formula & space group & case & theory & remark & result & observed \\
\hline
PdP$_{2}$ & Pa$\bar{3}$ & 600 K & DFT-r2SCAN & - & κ$_{lat}$ 21 W/m·K; isotope-pure lattice thermal conductivity (LTC) 21 W/m·K; phonon thermal conductivity for a grain size of 100 nm 11 W/m·K; lattice thermal diffusivity 8.2 mm²/s; ρc_v 2.51 MJ/(m³ K); heat-capacity-weighted anharmonic linewidth-to-frequency ratio in percent 0.67 & - \\
AgCu$_{2}$F$_{6}$ & C2/m & 300 K & DFT-r2SCAN & - & phonon thermal conductivity along the a axis 2.3 W/m·K; κ$_{ph}$ ∥ b 2.8 W/m·K; phonon thermal conductivity parallel to c 1.7 W/m·K & - \\
MnTe2O5 & Pbcn & at 300 K & r²SCAN+U & - & phonon thermal conductivity along the a axis 2.1 W/m·K; κ$_{ph}$ ∥ b 1.7 W/m·K; phonon thermal conductivity parallel to c 1.7 W/m·K & - \\
Ba3Rh2HfO9 & P-3m1 & at 300 K & DFT-r2SCAN & metallic, and in good metals electrons carry most of the heat; the lattice part leaves out scattering by electrons, so may be too high & κ$_{lat}$ 4.3 W/m·K; isotope-pure lattice thermal conductivity (LTC) 4.3 W/m·K; phonon thermal conductivity for a grain size of 100 nm 3.0 W/m·K; lattice thermal diffusivity 1.6 mm²/s; ρc_v 2.59 MJ/(m³ K); heat-capacity-weighted anharmonic linewidth-to-frequency ratio in percent 3.5 & - \\
ZnRuSbO$_{6}$ & P4$_{2}$nm & 300 K & DFT-r2SCAN & - & κ$_{lat}$ 13 W/m·K; isotope-pure lattice thermal conductivity (LTC) 14 W/m·K; phonon thermal conductivity for a grain size of 100 nm 8.0 W/m·K; lattice thermal diffusivity 4.7 mm²/s; ρc_v 2.81 MJ/(m³ K); heat-capacity-weighted anharmonic linewidth-to-frequency ratio in percent 1.5 & - \\
MnSnGeO$_{6}$ & P4$_{2}$nm & 600 K & r²SCAN+U & - & κ$_{lat}$ 10 W/m·K; isotope-pure lattice thermal conductivity (LTC) 10 W/m·K; phonon thermal conductivity for a grain size of 100 nm 7.1 W/m·K; lattice thermal diffusivity 2.8 mm²/s; ρc_v 3.68 MJ/(m³ K); heat-capacity-weighted anharmonic linewidth-to-frequency ratio in percent 2.1 & - \\
CuAlCr$_{4}$Se$_{8}$ & F$\bar{4}$3m & 300 K & DFT-r2SCAN & - & κ$_{lat}$ 9.7 W/m·K; isotope-pure lattice thermal conductivity (LTC) 9.9 W/m·K; phonon thermal conductivity for a grain size of 100 nm 4.3 W/m·K; lattice thermal diffusivity 5.2 mm²/s; ρc_v 1.86 MJ/(m³ K); heat-capacity-weighted anharmonic linewidth-to-frequency ratio in percent 0.80 & - \\
Sr$_{2}$Sn$_{3}$O$_{8}$ & P6$_{3}$mc & 300 K & DFT-r2SCAN & - & phonon thermal conductivity along the a axis 5.2 W/m·K; κ$_{ph}$ ∥ b 5.2 W/m·K; phonon thermal conductivity parallel to c 4.0 W/m·K & - \\
KMgP & P4/nmm & 600 K & DFT-r2SCAN & - & phonon thermal conductivity along the a axis 2.8 W/m·K; κ$_{ph}$ ∥ b 2.8 W/m·K; phonon thermal conductivity parallel to c 1.1 W/m·K & - \\
Ba$_{3}$CaS$_{4}$ & Cmmm & 300 K & r²SCAN+rVV10 & - & phonon thermal conductivity along the a axis 4.0 W/m·K; κ$_{ph}$ ∥ b 3.5 W/m·K; phonon thermal conductivity parallel to c 4.2 W/m·K & - \\
CaAu$_{2}$(SO$_{4}$)$_{4}$ & C2/m & 300 K & DFT-r2SCAN & - & phonon thermal conductivity along the a axis 1.3 W/m·K; κ$_{ph}$ ∥ b 4.4 W/m·K; phonon thermal conductivity parallel to c 1.4 W/m·K & - \\
BaFe2O4 & Cmc21 & at 300 K & r²SCAN+U & - & κ$_{lat}$ 2.3 W/m·K; isotope-pure lattice thermal conductivity (LTC) 2.3 W/m·K; phonon thermal conductivity for a grain size of 100 nm 1.6 W/m·K; lattice thermal diffusivity 1.1 mm²/s; ρc_v 2.11 MJ/(m³ K); heat-capacity-weighted anharmonic linewidth-to-frequency ratio in percent 2.6 & - \\
Ba3Sc2WO9 & P-3m1 & at 600 K & DFT-r2SCAN & - & κ$_{lat}$ 2.8 W/m·K; isotope-pure lattice thermal conductivity (LTC) 2.8 W/m·K; phonon thermal conductivity for a grain size of 100 nm 2.4 W/m·K; lattice thermal diffusivity 1.0 mm²/s; ρc_v 2.79 MJ/(m³ K); heat-capacity-weighted anharmonic linewidth-to-frequency ratio in percent 4.7 & - \\
half-Heusler YNiSb & - & 300 K & DFT-r2SCAN & - & κ$_{lat}$ 9.1 W/m·K; isotope-pure lattice thermal conductivity (LTC) 9.3 W/m·K; phonon thermal conductivity for a grain size of 100 nm 6.7 W/m·K; lattice thermal diffusivity 4.9 mm²/s; ρc_v 1.87 MJ/(m³ K); heat-capacity-weighted anharmonic linewidth-to-frequency ratio in percent 0.79 & thermal conductivity = 2.3 W/(m K) (300 K, lattice part) \\
CsYCdSe3 & Cmcm & at 300 K & r²SCAN+rVV10 & - & κ$_{lat}$ 1.4 W/m·K; isotope-pure lattice thermal conductivity (LTC) 1.4 W/m·K; phonon thermal conductivity for a grain size of 100 nm 1.2 W/m·K; lattice thermal diffusivity 1.1 mm²/s; ρc_v 1.29 MJ/(m³ K); heat-capacity-weighted anharmonic linewidth-to-frequency ratio in percent 2.0 & - \\
Li$_{4}$RuH$_{6}$ & R$\bar{3}$c & 300 K & DFT-r2SCAN & - & κ$_{lat}$ 3.5 W/m·K; isotope-pure lattice thermal conductivity (LTC) 3.5 W/m·K; phonon thermal conductivity for a grain size of 100 nm 3.0 W/m·K; lattice thermal diffusivity 1.3 mm²/s; ρc_v 2.62 MJ/(m³ K) & - \\
SrIn$_{2}$Se$_{2}$S$_{2}$ & Cccm & 300 K & r²SCAN+rVV10 & - & κ$_{lat}$ 2.3 W/m·K; isotope-pure lattice thermal conductivity (LTC) 2.3 W/m·K; phonon thermal conductivity for a grain size of 100 nm 1.5 W/m·K; lattice thermal diffusivity 1.6 mm²/s; ρc_v 1.43 MJ/(m³ K); heat-capacity-weighted anharmonic linewidth-to-frequency ratio in percent 2.5 & - \\
CdAs2 & Pna21 & at 600 K & r²SCAN+rVV10 & - & κ$_{lat}$ 2.0 W/m·K; isotope-pure lattice thermal conductivity (LTC) 2.0 W/m·K; phonon thermal conductivity for a grain size of 100 nm 1.2 W/m·K; lattice thermal diffusivity 1.4 mm²/s; ρc_v 1.51 MJ/(m³ K); heat-capacity-weighted anharmonic linewidth-to-frequency ratio in percent 3.6 & - \\
NaErO$_{2}$ & C2/c & 300 K & DFT-r2SCAN & - & phonon thermal conductivity along the a axis 5.6 W/m·K; κ$_{ph}$ ∥ b 5.4 W/m·K; phonon thermal conductivity parallel to c 6.7 W/m·K & - \\
BaBiBO$_{4}$ & P2$_{1}$/m & 600 K & DFT-r2SCAN & - & phonon thermal conductivity along the a axis 0.75 W/m·K; κ$_{ph}$ ∥ b 1.9 W/m·K; phonon thermal conductivity parallel to c 1.3 W/m·K & - \\
BaPtRuO$_{6}$ & P312 & 300 K & DFT-r2SCAN & metallic, and in good metals electrons carry most of the heat; the lattice part leaves out scattering by electrons, so may be too high & κ$_{lat}$ 4.9 W/m·K; isotope-pure lattice thermal conductivity (LTC) 5.0 W/m·K; phonon thermal conductivity for a grain size of 100 nm 3.9 W/m·K; lattice thermal diffusivity 2.3 mm²/s; ρc_v 2.13 MJ/(m³ K); heat-capacity-weighted anharmonic linewidth-to-frequency ratio in percent 1.6 & - \\
KNa2BN2 & I4/mmm & at 300 K & DFT-r2SCAN & - & κ$_{lat}$ 3.0 W/m·K; isotope-pure lattice thermal conductivity (LTC) 3.0 W/m·K; phonon thermal conductivity for a grain size of 100 nm 2.7 W/m·K; lattice thermal diffusivity 1.4 mm²/s; ρc_v 2.15 MJ/(m³ K); heat-capacity-weighted anharmonic linewidth-to-frequency ratio in percent 3.7 & - \\
hexagonal CePO$_{4}$ & - & 300 K & r²SCAN+U & - & phonon thermal conductivity along the a axis 3.4 W/m·K; κ$_{ph}$ ∥ b 3.4 W/m·K; phonon thermal conductivity parallel to c 5.6 W/m·K & CePO4 (P21/c): thermal conductivity = 3.14 W/(m K) (polycrystal, 298 K, from thermal diffusivity); CePO4 (monazite, P21/c): thermal conductivity = 3.08 W/(m K) (298 K) \\
Ba$_{3}$GeS$_{5}$ & Pnma & 300 K & r²SCAN+rVV10 & - & phonon thermal conductivity along the a axis 0.84 W/m·K; κ$_{ph}$ ∥ b 0.89 W/m·K; phonon thermal conductivity parallel to c 0.95 W/m·K & - \\
HfZrO4 & I41md & at 300 K & DFT-r2SCAN & - & κ$_{lat}$ 15 W/m·K; isotope-pure lattice thermal conductivity (LTC) 15 W/m·K; phonon thermal conductivity for a grain size of 100 nm 9.3 W/m·K; lattice thermal diffusivity 6.0 mm²/s; ρc_v 2.52 MJ/(m³ K); heat-capacity-weighted anharmonic linewidth-to-frequency ratio in percent 1.7 & - \\
CdZnSe$_{2}$ & P3m1 & 300 K & r²SCAN+rVV10 & - & phonon thermal conductivity along the a axis 5.4 W/m·K; κ$_{ph}$ ∥ b 5.4 W/m·K; phonon thermal conductivity parallel to c 5.1 W/m·K & - \\
Ba$_{2}$ScO$_{3}$F & I4mm & 300 K & DFT-r2SCAN & - & phonon thermal conductivity along the a axis 4.5 W/m·K; κ$_{ph}$ ∥ b 4.5 W/m·K; phonon thermal conductivity parallel to c 2.8 W/m·K & - \\
ZnBeTe2 & Pmn21 & at 300 K & r²SCAN+rVV10 & - & phonon thermal conductivity along the a axis 20 W/m·K; κ$_{ph}$ ∥ b 17 W/m·K; phonon thermal conductivity parallel to c 17 W/m·K & - \\
Hg$_{3}$ZnS$_{4}$ & P$\bar{4}$3m & 300 K & r²SCAN+rVV10 & - & κ$_{lat}$ 0.57 W/m·K; isotope-pure lattice thermal conductivity (LTC) 0.57 W/m·K; phonon thermal conductivity for a grain size of 100 nm 0.51 W/m·K; lattice thermal diffusivity 0.35 mm²/s; ρc_v 1.62 MJ/(m³ K); heat-capacity-weighted anharmonic linewidth-to-frequency ratio in percent 6.9 & - \\
Cu$_{2}$BeSiS$_{4}$ & I$\bar{4}$2m & 300 K & DFT-r2SCAN & - & κ$_{lat}$ 10 W/m·K; isotope-pure lattice thermal conductivity (LTC) 10 W/m·K; phonon thermal conductivity for a grain size of 100 nm 4.8 W/m·K; lattice thermal diffusivity 4.8 mm²/s; ρc_v 2.10 MJ/(m³ K); heat-capacity-weighted anharmonic linewidth-to-frequency ratio in percent 2.1 & - \\
Hf$_{2}$TiNi$_{2}$Pd$_{2}$As$_{4}$ & Pm & 600 K & DFT-r2SCAN & metallic, and in good metals electrons carry most of the heat; the lattice part leaves out scattering by electrons, so may be too high & κ$_{lat}$ 2.2 W/m·K; isotope-pure lattice thermal conductivity (LTC) 2.2 W/m·K; phonon thermal conductivity for a grain size of 100 nm 1.6 W/m·K; lattice thermal diffusivity 0.87 mm²/s; ρc_v 2.49 MJ/(m³ K); heat-capacity-weighted anharmonic linewidth-to-frequency ratio in percent 3.0 & - \\
HgAs$_{2}$O$_{6}$ & P$\bar{3}$1m & 300 K & DFT-r2SCAN & - & κ$_{lat}$ 8.7 W/m·K; isotope-pure lattice thermal conductivity (LTC) 8.7 W/m·K; phonon thermal conductivity for a grain size of 100 nm 6.9 W/m·K; lattice thermal diffusivity 3.4 mm²/s; ρc_v 2.55 MJ/(m³ K); heat-capacity-weighted anharmonic linewidth-to-frequency ratio in percent 1.1 & - \\